We ran SCAN+rVV10 on TiWS2Se2 (P-3m1) and found that its computed band gap is 0.00 eV.
We ran DFT-r2SCAN on TaVNi6 (Cmmm) (+3% uniaxial strain along [100]) and found that its lattice constant a is 5.171 Å, its lattice constant b is 7.152 Å, its lattice constant c is 5.020 Å, its density is 10.45 g/cm³, its mean distance to the nearest neighbour is 2.476 Å and its shortest distance from V to its first shell of neighbours is 2.510 Å.
We ran DFT-r2SCAN on La3Ga4Si4 (C2/m) and found that its interband ε2 (3 eV) is 17 and its interband ε2 (5 eV) is 8.1.
When CsMgPuTe3 (No. 63) is calculated with r²SCAN+rVV10, the quadrupole coupling size (Mg) is 4.56 MHz and the highest NQR line (Mg) is 1.37 MHz.
When the Hf-Si pair (Hf_Si–Si_N) in beta-Si3N4 is calculated with DFT-HSE06, the binding energy (positive if they attract) (Hf_Si(0) + Si_N(+1) → Hf_Si–Si_N(+1)) is -0.04 eV, the binding energy (positive if they attract) (Hf_Si(0) + Si_N(0) → Hf_Si–Si_N(0)) is 0.48 eV, the binding energy (positive if they attract) (Hf_Si(0) + Si_N(-1) → Hf_Si–Si_N(-1)) is -0.11 eV and the binding energy (positive if they attract) (Hf_Si(-1) + Si_N(-1) → Hf_Si–Si_N(-2)) is -0.03 eV.
We ran r²SCAN+U on CaCdFeF6 (No. 102) and found that its magnetic moment is 0.44 μB per atom.
When InAlPAs (No. 156) (+3% [1-100] uniaxial strain, lateral dimensions fixed) is calculated with DFT-HSE06, the computed smallest direct gap is 1.402 eV, the hole mass (harmonic mean over directions) is 0.230 m_e, the energy relative to the unstrained cell is 8.066 meV/atom and the uniaxial stress, positive in tension is 3.555 GPa.
We ran DFT-PBEsol on CaMnF6 (No. 149) (remark: doubtful) and found that its electron effective mass is 8.34 electron masses.
When a (11-20)-oriented KGdS2 surface (No. 166) (4.0 Å slab) is calculated with DFT-r2SCAN, the surface electron affinity is 2.06 eV.
We ran DFT-r2SCAN on KNb4O6 (No. 123) (remark: metallic, and in good metals electrons carry most of the heat) and found that its bulk over shear modulus is 1.83, its longitudinal sound speed is 7.57 km/s, its transverse sound speed is 4.25 km/s, its mean sound speed is 4.73 km/s, its Debye temperature is 601 K and its minimum lattice thermal conductivity is 1.6 W/(m K).
When Sr3P2 (No. 122) is calculated with r²SCAN+rVV10, the rms displacement along one axis at 0 K (Sr) is 0.045 Å and the rms displacement along one axis at 0 K (P) is 0.056 Å.
We ran optB86b-vdW on LaBi2Te4I (P63mc) and found that its volume is 37.4 Å³ per atom.
We ran r²SCAN+SOC on holes in Sr3CaSn4O12 (Pm) and found that its Seebeck coefficient at 300 K (doping 1e+18 per cm³) is 676 μV/K, its Seebeck coefficient at 300 K (doping 1e+19 per cm³) is 479 μV/K, its Seebeck coefficient at 300 K (doping 1e+20 per cm³) is 286 μV/K and its Seebeck coefficient at 300 K (doping 1e+21 per cm³) is 123 μV/K.
When BaGdCuFeO5 (No. 99) is calculated with r²SCAN+U shifted to the HSE06 gap, the refractive index at 589 nm (across c) is 2.45 and the refractive index at 589 nm (along c) is 2.11.
We ran DFT-r2SCAN on Co8RhSe8 (No. 225) (remark: metallic, and in good metals electrons carry most of the heat) and found that its bulk over shear modulus is 1.39, its longitudinal sound speed is 4.50 km/s, its transverse sound speed is 2.73 km/s, its mean sound speed is 3.02 km/s, its Debye temperature is 350 K and its minimum lattice thermal conductivity is 0.84 W/(m K).
In experiments on TmFeO3 (Pnma), the volume is 11.10 Å³/atom (diffraction). We ran r²SCAN+U on orthorhombic TmFeO3 and found that its volume is 11.0 Å³ per atom.